{"compound": "Gd2W2O7", "space_group": "I41/a", "method": "r²SCAN+U", "electron density-of-states effective mass [m_e]": 1.0, "effective density of states for electrons at room temperature [cm⁻³]": 2.6e+19, "energy offset of the next same-spin conduction band [eV]": 0.42, "energy distance to the bottom of the conduction band of opposite spin [eV]": 0.97, "valence-band hole effective mass [m_e]": 1.9, "hole DOS mass mdh [m_e]": 3.7}
{"compound": "Pb4N2Se", "space_group": "Cmcm", "method": "PBEsol", "DOS within ~0.4 eV of EF [states/eV per atom]": 0.186}
{"compound": "lacunar spinel GaV4Se8", "space_group": "F-43m", "method": "PBE+U", "volume per atom [Å^3/atom]": 22.1, "experiment": "volume = 20.02 Å³/atom (diffraction)"}
{"compound": "Cs2LaScCd2S6", "space_group": "Amm2", "system": "2 + 2 superlattice", "method": "HSE06", "calculated electronic band gap [eV]": 3.33}
{"compound": "Ba3ZnRu2O9", "space_group": "P63/mmc", "system": "at 600 K", "method": "r2SCAN", "frequency ω at which the normalized cumulative κL reaches 50% [cm^-1]": 60, "frequency ω at which the normalized cumulative κL reaches 90% [cm^-1]": 300}
{"compound": "AlB2-type ZrB2", "method": "vdW-DF-cx", "volume per atom [Å^3/atom]": 10.2, "experiment": "volume = 10.18 Å³/atom (diffraction)"}
{"compound": "intermetallic TaRh", "space_group": "No. 51", "system": "(001) slab, thickness t = 4.8 Å", "method": "PBEsol", "DOS within ~0.4 eV of EF [states/eV per atom]": 1.135}
{"compound": "pre-perovskite PbTiO3", "space_group": "I4/m", "system": "holes", "method": "HSE06 with spin–orbit coupling", "Seebeck coefficient at 900 K and a carrier concentration of 1e+18 cm⁻³ [μV K⁻¹]": 747, "Seebeck coefficient at 900 K and a carrier concentration of 1e+19 cm⁻³ [μV K⁻¹]": 549, "Seebeck coefficient at 900 K and a carrier concentration of 1e+20 cm⁻³ [μV K⁻¹]": 356, "Seebeck coefficient at 900 K and a carrier concentration of 1e+21 cm⁻³ [μV K⁻¹]": 188}
{"compound": "Ag2CdSiO4", "space_group": "I-4", "system": "holes", "method": "r²SCAN with spin–orbit coupling", "remark": "The undoped crystal's own electrons and holes change the coefficient by 10 μV/K or more up to 10¹⁸ per cm³ at 300 K, up to 10¹⁹ at 600 K and up to 10²⁰ at 900 K, and the second set's often at heavier doping and lower temperature too. Those values, of which some even have their sign reversed, hang on the gap, and on giving electrons and holes the same relaxation time. r2SCAN usually makes a gap too narrow. HSE06 gives these bands a gap of 1.24 eV", "maximum PF/τ at room temperature [×10¹⁰ W/(m K² s)]": 5.0, "maximum PF/τ at 600 K [×10¹⁰ W/(m K² s)]": 12, "maximum PF/τ at 900 K [×10¹⁰ W/(m K² s)]": 17}
{"compound": "V5Ge3B", "space_group": "No. 193", "method": "r2SCAN", "EFG tensor eigenvalue Vzz for Ge [×10²¹ V/m²]": -9.42, "(Vxx − Vyy)/Vzz at the Ge site": 0.69, "Ge NQCC (absolute value) [MHz]": 44.7, "highest Ge NQR frequency [MHz]": 7.15, "EFG tensor eigenvalue Vzz for B [×10²¹ V/m²]": 0.64, "(Vxx − Vyy)/Vzz at the B site": 0.00}
{"compound": "intermetallic YRhPdAu", "space_group": "No. 47", "method": "r2SCAN", "C44 [GPa]": 79.3, "C55 [GPa]": 78.0, "C66 [GPa]": 74.7}
{"compound": "BaFeAm2S5", "space_group": "I4/mcm", "method": "r2SCAN", "Fe spin moment magnitude (with SOC) [Bohr magnetons]": 3.42, "Am spin moment magnitude (with SOC) [Bohr magnetons]": 5.80, "S spin moment magnitude (with SOC) [Bohr magnetons]": 0.15, "net spin magnetic moment including spin–orbit interaction [μB per formula unit]": 7.70}
{"compound": "Y2GeNbN5", "space_group": "No. 36", "system": "hole carriers", "method": "HSE06 with spin–orbit coupling", "maximum PF/τ at room temperature [×10¹⁰ W/(m K² s)]": 5.2, "maximum PF/τ at 600 K [×10¹⁰ W/(m K² s)]": 15, "maximum PF/τ at 900 K [×10¹⁰ W/(m K² s)]": 25}
{"compound": "AgIn5S8", "space_group": "F-43m", "system": "N on S's site, site 16e at 0.38 0.38 0.38", "method": "r²SCAN with HSE06 band edges", "(+3/+2) triple donor level above the valence band [eV]": 0.08, "(+3/+2) triple donor level below the conduction band [eV]": 0.87}
{"compound": "Mg2WO5", "space_group": "Cmcm", "method": "r²SCAN shifted to the HSE06 gap", "long-wavelength index of refraction": 1.98, "high-frequency dielectric constant": 3.93, "589 nm refractive index": 2.04, "birefringence Δn at long wavelengths": 0.115, "Δn(589 nm)": 0.124, "νd": 24}
{"compound": "Zr2NiPdAg2In2", "space_group": "No. 115", "method": "r2SCAN", "electronic DOS at the Fermi energy [per eV per atom]": 0.38}